Calculated properties

compound, symmetry, system, method, remark, result, lab value
CaIr₂GeSi, #107, -, r2SCAN, -, main component Vzz of the EFG tensor at Ca -2.25 ×10²¹ V/m²; calcium electric field gradient (EFG) asymmetry parameter 0.00; Ca quadrupolar coupling constant CQ (absolute value) 2.22 MHz; position of the highest-frequency peak in the calcium NQR spectrum 0.475 MHz; main component Vzz of the EFG tensor at Ge 0.92 ×10²¹ V/m²; germanium electric field gradient (EFG) asymmetry parameter 0.00, -
Ca₂PtAuN, #123, "carbon dopant on a nitrogen site (C_{N}), sublattice concentration 1/8", r2SCAN, -, substitution energy 0.70 eV, -
La₆AsP₅, #12, -, r2SCAN+rVV10, -, small-sphere absorption in water over the 400–700 nm range 10 μm²/μm³; small-sphere absorption in water over the 700–1350 nm range 4.7 μm²/μm³, -
BaAg2SnS4, I222, elements: Ag and Sn, r2SCAN, -, formation energy E_f of the most favorable Ag–Sn swap defect 2.23 eV, -
LaMg4Ni2, Cmmm, -, r2SCAN, -, Drude plasma frequency 4.64 eV; rms Fermi velocity ⟨v_F²⟩^(1/2) 5.31 ×10⁵ m/s; electrical resistivity times electron MFP 12.8 ×10⁻¹⁶ Ω m²; minimum plasma frequency 4.25 eV; largest principal value of ωp 4.97 eV; electrical resistivity times electron mean free path (ρ·λ) for transport along the best axis 11.5 ×10⁻¹⁶ Ω m², -
Ba2CuF6, Cmce, -, r2SCAN shifted to the HSE06 gap, -, static index of refraction (electronic only) 1.56; high-frequency dielectric constant 2.43; refractive index at a wavelength of 589 nm 1.57; long-wavelength birefringence 0.026; birefringence at a wavelength of 589 nm 0.034; Abbe number (νd) 53, -
Zn₂Al₂S₅, #4, electron transport, HSE06+SOC, -, "Seebeck coefficient (1e+18 cm⁻³ doping, 300 K) -329 μV K⁻¹; Seebeck coefficient (1e+19 cm⁻³ doping, 300 K) -149 μV K⁻¹; Seebeck coefficient (1e+20 cm⁻³ doping, 300 K) -50 μV K⁻¹", -
HgCdTe2, P-4m2, Cd 3d5/2 core level, HSE06, -, core-level binding energy referenced to the VBM 402.28 eV, -
aluminate sodalite Ca₄Al₆WO₁₆, #217, -, MS2, -, a-axis length 9.364 Å, a = 9.29 Å (diffraction)
monoclinic zirconium oxide, -, "zinc hopping between interstitial positions, 2+ charge state", CCSD(T) embedded in RPA+, this method missed its lab check, (1 0 0) in-plane migration barrier 2.27 eV, -
YZnPO, R-3m, O vacancy, r2SCAN with HSE06 band edges, further charges may be stable, "PL FWHM (300 K, electron capture, initial charge +1) 0.34 eV", -
CsCl-type ruthenium monosilicide, -, dilute Sc dopant, r2SCAN, it replaces Si, solution energy at the solubility limit -0.05 eV; volume change 5.4 Å³ per solute atom, -
Mg₃Pd₂Zn₉, #71, -, r2SCAN, -, spectral reflectance R(λ) at 450 nm 70 %; spectral reflectance R(λ) at 550 nm 75 %; spectral reflectance R(λ) at 633 nm 75 %; spectral reflectance R(λ) at 650 nm 75 %, -
NiSe, R-3m, -, r2SCAN+rVV10, -, ε2 at 0.5 eV excluding the intraband (Drude) term 34; ε2 at 0.75 eV excluding the intraband (Drude) term 31; ε2 at 1 eV excluding the intraband (Drude) term 32; ε2 at 1.25 eV excluding the intraband (Drude) term 17; ε2 at 1.5 eV excluding the intraband (Drude) term 15; ε2 at 2 eV excluding the intraband (Drude) term 13, -
BaSr₂F₆, #139, -, r2SCAN, -, computed smallest valence-to-conduction band separation at the same k-point 7.39 eV, -
K₂Na₃Br₅, #12, -, SevenNet-l3i5+D3(BJ) (machine-learned potential), without LO-TO splitting, highest-frequency Γ mode without LO–TO splitting 204 cm-1, -
ZrMoS₄, #8, -, r2SCAN-L, doubtful: it includes the strain energy of another functional's geometry, E_form -1.15 eV/atom, -
Ca₂InAlSe₅, #36, -, r2SCAN+rVV10, -, Bader volume averaged over Ca sites 14.4 Å^3; Bader volume averaged over In sites 16.7 Å^3; Bader volume averaged over Al sites 5.9 Å^3; Bader volume averaged over Se sites 33.5 Å^3, -
La3Y4S8, C2/m, -, r2SCAN, -, small-sphere absorption in water over the 400–700 nm range 22 μm²/μm³; small-sphere absorption in water over the 700–1350 nm range 30 μm²/μm³, -
Ti₂PTe₂, #166, -, HSE06+D3, -, computed Eg 0.00 eV, "band gap 0 eV (rhombohedral tetradymite type, metallic, no gap)"
Hg₄Te₃Se, #31, hole carriers, HSE06+SOC, -, "Seebeck coefficient (1e+18 cm⁻³ doping, 300 K) -20 μV K⁻¹; Seebeck coefficient (1e+19 cm⁻³ doping, 300 K) 142 μV K⁻¹; Seebeck coefficient (1e+20 cm⁻³ doping, 300 K) 93 μV K⁻¹; Seebeck coefficient (1e+21 cm⁻³ doping, 300 K) 21 μV K⁻¹", -
RbGaBr₃, #12, -, PBEsol, -, ε∞ (isotropic average) 3.123; static refractive index n(0) averaged over directions 1.767, -
Sr₂Pd₂ZnAl, #72, -, r2SCAN, -, product of resistivity and electron mean free path along the least favourable axis 58.7 ×10⁻¹⁶ Ω m², -
NiPd3Cu4, Immm, -, r2SCAN, -, net magnetic moment μ 0.10 μB per atom, -
CoSi₃P₃, #4, -, r2SCAN, -, 11 component of the elastic stiffness tensor in Voigt notation 291 GPa; 12 component of the elastic stiffness tensor in Voigt notation 27.4 GPa; 13 component of the elastic stiffness tensor in Voigt notation 61.1 GPa; 22 component of the elastic stiffness tensor in Voigt notation 300 GPa; 23 component of the elastic stiffness tensor in Voigt notation 36.5 GPa; 33 component of the elastic stiffness tensor in Voigt notation 299 GPa, -
Ba₃GaSb₃, #64, -, r2SCAN+SOC, -, hole-band spin splitting 0.00 meV; valence-band spin-splitting strength αv 0.00 eV Å; spin splitting ΔCB 0.00 meV; k-linear conduction-band spin-splitting coefficient 0.00 eV Å, -
Y₃Pt₂Ga₄, #12, -, r2SCAN, -, spectral reflectance R(λ) at 450 nm 48 %; spectral reflectance R(λ) at 550 nm 53 %; spectral reflectance R(λ) at 633 nm 58 %; spectral reflectance R(λ) at 650 nm 58 %, -
YGaO2S, P4mm, -, PBEsol, -, static dielectric constant 12.1, -
Mg₂Ir₅AlB₂(210), #127, "outermost layer Mg, subsurface Mg and Ir₃Al and, on the other side, outermost layer Ir₂B₂, subsurface Ir", r2SCAN, -, average surface energy 2.28 J m-2; azimuthally averaged mean surface stress (tensile > 0) 1.6 N/m, -
Sr6As3P, P21/c, -, r2SCAN+rVV10, -, effective mass of holes at 14° to the c-axis 1.7 m₀; mh* (14° from a*) 3.0 m₀; b-axis hole effective mass 3.4 m₀, -
HfPdPtAl, F-43m, -, r2SCAN, -, aluminum 3p occupation number per atom 2.4; occupied Al 3p band center relative to the Fermi level -3.81 eV, -
WSe₃ (tungsten triselenide), #221, "(001) biaxial strain, ε = +1.6%", PET-OMAD-S (machine-learned potential), -, lowest zone-centre optic mode frequency (negative when imaginary) -61.28 cm-1, -